According to DFT (PBEsol), As1 Hg1 Zn1 (space group F-43m) (remark: without LO-TO splitting) has a highest phonon wavenumber at q = 0 (without LO–TO splitting) of 100 cm^-1.
Experimentally, BeF2 (tetragonal) has a formation enthalpy of -1035 kJ/mol, or -3.576 eV/atom. According to r2SCAN+U, stishovite-type beryllium fluoride (ISPIN = 1) has a formation enthalpy of -3.3 eV/atom.
At the DFT (PBEsol) level, Y4SeS3 (space group Pm-3m) shows a bulk modulus B0 of 100 GPa.
According to r2SCAN+rVV10, TiGeSb (space group P4/nmm) has a density of 7.20 g/cm^3, an E_compound − E_competing phases of -23 meV/atom, a cohesive energy per atom of 4.41 eV/atom and a density of states at the Fermi energy of 0.40 per eV per atom.
At the r2SCAN+rVV10 level, BaNi2V2O8 (barium nickel vanadate) (space group R-3) shows a density of 5.03 g/cm^3 and a cohesive energy per atom of 5.86 eV/atom.
In experiments on unstrained YB2 (phase not stated), the resistivity is 39 μΩ cm (298 K, probably sintered sample). At the DFT (r2SCAN) level, YB2 (yttrium diboride) (space group P6/mmm) (lattice parameters set to ScB2 values) shows an electrical resistivity at 300 K of 16 μΩ·cm.
At the DFT (r2SCAN) level, Ni1 Pa1 Sn1 (space group F-43m) shows a formation enthalpy of -0.5 eV/atom.
At the WC level, Hf1 N3 Zr2 (space group P-3m1) shows a mean atomic volume of 12 Å³/atom.
According to PBE segregation energy in McLean's isotherm, a polycrystal of Al + 0.1% Y with 200 nm grains separated by Σ5(310) boundaries has a residual solute content in the grains of 0.036 at%.
At the DFT (r2SCAN) level, Bi2 H1 Na5 (space group Amm2) shows a formation enthalpy of -0.4 eV/atom.
According to DFT (r2SCAN), Se4 Si1 Tl2 Zn1 (space group I-42m) has an ion-clamped dielectric constant (r²SCAN) of 8.22.
At the DFT (r2SCAN) level, As1 Ni6 Si2 (space group P-62m) shows a density of 8.00 g/cm^3, a cohesive energy per atom of 4.86 eV/atom and a density of states at the Fermi energy of 0.28 per eV per atom.
In experiments on YNbO4 (I41/a), the density is 5.7 g/cm³ (fergusonite, tetragonal, natural mineral). In experiments on YNbO4 (monoclinic fergusonite, C2/c), the band gap is 4.55 eV (powder, UV-vis diffuse reflectance). At the hybrid DFT (HSE06) level, T-yttrium niobate shows a computed smallest valence-to-conduction band separation at the same k-point of 5.74 eV and a density of 5.53 g/cm^3.
According to PET-OMAD-S (machine-learned potential), MgZn2S3 (space group P3m1) has a mean atomic volume of 20 Å³/atom.
According to DFT (r2SCAN), Ag1 O3 Ra2 (space group C2/m) has a computed smallest valence-to-conduction band separation at the same k-point of 0.76 eV.
Measurements on MgTiO3 (R-3) find a volume of 10.25 Å³/atom (diffraction). At the DFT (PBE) level, ilmenite-type magnesium titanate shows a mean atomic volume of 11 Å³/atom.
According to r2SCANh, Ag1 Al2 Cu1 S4 (space group I-4) has a mean atomic volume of 20 Å³/atom.
According to DFT (r2SCAN), YbZnSi (space group P-6m2) has a formation enthalpy of -0.6 eV/atom.
At the Boltzmann equation in r2SCAN level, Na2Ge2O5 (space group P21/c) (temperature: 300) shows an average lattice thermal conductivity at 300 K (r2SCAN) of 2.58 W m⁻¹ K⁻¹, a smallest eigenvalue of the κL tensor at 300 K (r2SCAN-BTE) of 1.57 W m⁻¹ K⁻¹, a highest-to-lowest directional ratio of lattice thermal conductivity κl at 300 K obtained by solving the BTE with r2SCAN force constants of 1.99, a mean fractional phonon linewidth ⟨Γ/ω⟩ at T = 300 K from r²SCAN of 3.1 % and a relative coherence contribution to the lattice thermal conductivity at 300 K (BTE, r2SCAN) of 18 %.
At the hybrid DFT (HSE06) level, Cs2CeBr6 (space group P-31m) shows a computed E_gap of 2.6 eV.
At the DFT (r2SCAN) level, Ni3 Sb2 Se2 (space group C2/m) shows a mean atomic volume of 18 Å³/atom.
At the PET-OMAD-S (machine-learned potential) level, Co4 Sc1 Si4 Zr1 (space group Cmmm) shows a mean atomic volume of 13 Å³/atom.
According to DFT (PBE), Zr4CN2S2 (space group R-3m) has a mean atomic volume of 15 Å³/atom.
At the PySCF (B3LYP, small basis) level, BCl3 (200 °C) shows a transition-state energy on oxide of 0.41 eV, a surface reaction energy on oxide of -0.56 eV and a log10 of the exposure required for full coverage of the hole, in Pa·s of 3.24.
According to SevenNet-0 (machine-learned potential), AuBaAs (space group P-6m2) has a lowest optical phonon frequency at Γ (imaginary shown as negative) of 54.72 cm^-1.
According to DFT (r2SCAN), Co2 Hf3 Si3 (space group Cmcm) (remark: the magnetic order is undecided) has a maximum local magnetic moment of 0.67 μB, a saturation magnetic polarisation Js of 0.13 T, a spin polarization ratio at the Fermi energy (absolute value) of 24 % and an energy change from FM to the most stable non-FM ordering of 1 meV per magnetic atom.
At the DFT (r2SCAN) level, Sr2NF (strontium nitride fluoride) (space group Fd-3m) shows a density of 4.59 g/cm^3, an E_compound − E_competing phases of -55 meV/atom and a cohesive energy per atom of 4.38 eV/atom.
At the SevenNet-l3i5 (machine-learned potential) level, Pt2Cu (space group P-3m1) shows a formation enthalpy of -0.1 eV/atom.
According to r2SCAN+D3(BJ), N replacing O (site 2 of 4) in Cd1 O6 Sn5 (space group Pmm2) (N doping level: 16.7%) has a density of states within about 0.4 eV of the Fermi energy of 0.129 states/eV per atom.
In experiments on unstrained AlF3 (R-3c), the volume is 10.90 Å³/atom (diffraction). According to BLYP, rhombohedral aluminum fluoride (+1.5% (0001) biaxial strain) (remark: doubtful) has a mean atomic volume of 12 Å³/atom.
At the anisotropic Eliashberg theory in PBEsol level, B1 Ca1 Ru1 (space group P4/nmm) shows a superconducting transition temperature from anisotropic Eliashberg theory of 0.2 K.
At the DFT (PBE) level, Gd1 Na1 S3 Zn1 (space group Cmcm) shows a magnetic moment per atom of 0.0 Bohr magnetons per atom.